Calculated properties

When the Hᵢ–V(Ge) center in rutile germanium oxide is calculated with hybrid DFT (HSE06) (remark: v_Ge–H_i can rearrange into a lower defect; shallow levels aren't counted), the lowest stable charge is -3 e.
When CdP (space group Pbca) (temperature: 300) is calculated with r2SCAN+rVV10, the lattice thermal conductivity along c at 300 K by the Boltzmann equation in r2SCAN is 2.55 W/(m K).
We ran DFT (r2SCAN) on Zr₃Ba₈Sb₄O₂₄ (space group I4/mmm) and found that its highest phonon frequency is 800 cm-1, its mean phonon frequency is 306 cm-1, its Debye temperature of the mean phonon frequency is 587 K, its widest phonon gap is 34 cm-1, its zero point energy is 57.0 meV/atom and its isochoric specific heat at 298 K is 0.352 J/(g K).
We ran DFT (r2SCAN) on Ba2In4Ga3Sn (space group P-4m2) and found that its interband ε2 (3 eV) is 15 and its interband ε2 (5 eV) is 4.6.
When SnPt₂BaSb (space group P2₁/m) is calculated with DFT (r2SCAN), the energy of formation is -0.9 eV/atom.
When Nb7WMn4Ge2 (space group Pmm2) (double counting: fixed, bands: r2scan, kelvin: 600) is calculated with r2SCAN+DMFT at 600 K with a fixed double counting, the magnetic ions' share of the states at the poorer edge of the gap by DMFT, taken as 0 if there is no gap or a wide band sets it is 0.00 %.
We ran DFT (r2SCAN) on GaInCa₂S₅ (space group Cmc2₁) and found that its electrons per atom (filled shells, In 5s) is 0.9, its band centre from the valence band top (filled shells, In 5s) is -5.78 eV, its electrons per atom (filled shells, In 5p) is 1.6, its electrons per atom (filled shells, Ga 4s) is 0.9, its band centre from the valence band top (filled shells, Ga 4s) is -7.44 eV and its electrons per atom (filled shells, Ga 4p) is 1.7.
When SrCaMnSe3 (space group Pnma) is calculated with r2SCAN+rVV10, the field gradient Vzz (Sr) is -2.92 ×10²¹ V/m², the field gradient's asymmetry (Sr) is 0.12, the quadrupole coupling size (Sr) is 21.6 MHz, the highest NQR line (Sr) is 3.59 MHz, the field gradient Vzz (Ca) is -0.78 ×10²¹ V/m² and the field gradient's asymmetry (Ca) is 0.77.
We ran DFT (r2SCAN) on NiAs-type BiRh and found that its shear modulus is 46 GPa and its Young's modulus is 124 GPa.
We ran DFT (r2SCAN) on HfMgF₆ (space group R-3) (in the MgTiF₆ lattice) (remark: without LO-TO splitting) and found that its top optical phonon is 654 cm-1.
We ran DFT (r2SCAN) on MgYAu2Hg2 (space group P-3m1) (on the lattice of MgYAu2Zn2) and found that its density of states within about 0.2 eV of the Fermi level is 0.384 states/eV per atom.
We ran r2SCAN+rVV10 on TlAg₇Se (space group P4/nmm) and found that its density is 9.84 g/cm³, its energy above competing phases is 16 meV/atom, its cohesive energy is 3.11 eV/atom and its states at Fermi level is 0.26 per eV per atom.
When RuV₁₂Ge₃ (space group Pmmm) is calculated with DFT (r2SCAN), the plasma frequency is 2.22 eV, the rms Fermi velocity is 1.69 ×10⁵ m/s, the resistivity times mean free path is 18.7 ×10⁻¹⁶ Ω m², the lowest plasma frequency is 2.04 eV, the highest plasma frequency is 2.32 eV and the resistivity times mean free path along best axis is 16.5 ×10⁻¹⁶ Ω m².
We ran r2SCAN+rVV10 on Bi2Sb2Te3Se3 (space group R3m) (at 300 K) and found that its lattice thermal conductivity is 1.5 W/(m K), its isotopically pure lattice thermal conductivity is 1.5 W/(m K), its lattice thermal conductivity in 100 nm grains is 1.1 W/(m K), its lattice thermal diffusivity is 1.1 mm²/s, its isochoric heat capacity is 1.31 MJ/(m³ K) and its heat capacity weighted anharmonic linewidth percent of frequency is 3.7.
We ran r2SCAN shifted to the HSE06 gap on Pd₄TiHf₂Sb₄ (space group I-42m) and found that its calculated onset above band gap is 0.53 eV, its onset of direct absorption at 10 per μm is 1.61 eV, its direct absorption at 589 nm is 52 per μm and its efficiency of an ideal solar cell 0.5 μm thick by direct absorption is 18.2 %.
When Zn₈Au₂Pt (space group C2/m) is calculated with DFT (r2SCAN), the absorption of a small sphere in water (400 to 700 nm) is 18 μm²/μm³ and the absorption of a small sphere in water (700 to 1350 nm) is 2.5 μm²/μm³.
When the point defect O(As) in rhodium diarsenide (space group P2₁/c) (4e site (0.16, 0.13, 0.82)) is calculated with r2SCAN with HSE06 band edges (remark: further charges may be stable), the zero phonon line (electron capture at charge +1) is 0.44 eV, the relaxation energy (electron capture at charge +1) is 0.22 eV, the mean phonon energy (electron capture at charge +1) is 26 meV, the lower bound on the Huang Rhys factor (electron capture at charge +1) is 8.4 and the classical barrier to nonradiative capture (electron capture at charge +1) is 0.06 eV.
When Mo₂TmCsO₈ (space group P-3m1) is calculated with DFT (r2SCAN), the electron mass (in the ab plane) is 1.2 m_e and the electron mass (along c) is 4.3 m_e.
When ditantalum silicide (space group I4/mcm) is calculated with hybrid DFT (HSE06), the volume is 16 Å³/atom.
We ran PBE0 on Sn₃TiO₈ (space group C222) and found that its calculated band gap is 5.3 eV.
When Ag₂RbAsS₄ (space group I222) is calculated with r2SCAN+rVV10, the quadrupole coupling size (S) is 34.5 MHz and the highest NQR line (S) is 18.1 MHz.
When Na₄Cd₃(CO₃)₄(OH)₂ (space group P2₁/c) is calculated with r2SCAN+rVV10, the electron density of states mass is 0.67 m_e, the effective density of conduction states at 300 K is 1.4e+19 per cm³, the distance to the next conduction band is 0.27 eV, the hole mass is 3.9 m_e, the hole density of states mass is 3.4 m_e and the effective density of valence states at 300 K is 1.6e+20 per cm³.
When alacranite (As₈S₉) (space group P2/c) is calculated with evGW0 from r2SCAN, the least direct gap by evGW0 is 2.99 eV.
We ran DFT (r2SCAN) on ZrRhPdCu (space group Pmmm) and found that its shear modulus is 82.4 GPa, its Young's modulus is 215 GPa, its Poisson ratio is 0.31, its density is 10 g/cm³, its hydrostatic bulk modulus is 186 GPa and its universal anisotropy index is 0.35.
We ran DFT (r2SCAN) on indium orthovanadate (space group Cmcm) and found that its volume is 14 Å³/atom. In experiments on it, the volume is 13.53 Å³/atom (diffraction).
When FeAs₂O₆ (space group P-31m) is calculated with Boltzmann equation in r2SCAN+U, the share of the lattice thermal conductivity that is tunnelling between modes at 300 K by the Boltzmann equation in r2SCAN+U is 1.43 % and the mean width of the phonons, as a share of their frequency, at 300 K by the Boltzmann equation in r2SCAN+U is 0.94 %.
We ran DFT (r2SCAN) on RhMg₂ (space group I4/mmm) and found that its density is 4.97 g/cm³, its energy above competing phases is -28 meV/atom, its cohesive energy is 3.38 eV/atom and its states at Fermi level is 0.30 per eV per atom.
When HfZr7 (space group Immm) is calculated with r2SCAN with the coupling to phonons, the Sommerfeld coefficient γ in r2SCAN is 40.16 mJ/(mol K²).
When GaMgAgY₃K₃Se₃S₆ (space group P1) is calculated with DFT (r2SCAN), the density is 3.62 g/cm³, the energy above competing phases is 27 meV/atom and the cohesive energy is 4.37 eV/atom.
We ran DFT (r2SCAN) on RhMg₂Si₂ (space group C2/m) and found that its shear modulus is 47.4 GPa, its Young's modulus is 123 GPa, its Poisson ratio is 0.30, its density is 4.14 g/cm³, its hydrostatic bulk modulus is 102 GPa and its universal anisotropy index is 0.38.
We ran DFT (r2SCAN) on ordered InP₀.₅As₀.₅ (space group P3m1) ((0001)-plane biaxial strain: -1.2%) (remark: without LO-TO splitting) and found that its top optical phonon is 331 cm-1.
When chromium dibromide (space group C2/m) is calculated with hybrid DFT (HSE06), the sizes of the largest moments within atomic spheres (Cr) is 3.56 μB.